First-principles data

[r2SCAN+U] KNpF6 (R-3m): calculated band gap = 2.1 eV
[GLLB-SC] wurtzite BP (P63mc), +1.6% uniaxial strain along [11-20]: calculated band gap = 1.3 eV [lab value: unstrained BP (adamantine, F-43m): band gap 2.0 eV (300 K)]
[HSE06] Ba2Mn2PO3F7 (P2_1/c): calculated band gap = 5.3 eV
[LDA] Sr2ScO3F (P4/nmm): calculated band gap = 3.5 eV [lab value: Sr2ScO3F (K2MgF4-type layered perovskite, I4/mmm): band gap 5.38 eV (powder, diffuse reflectance spectroscopy)]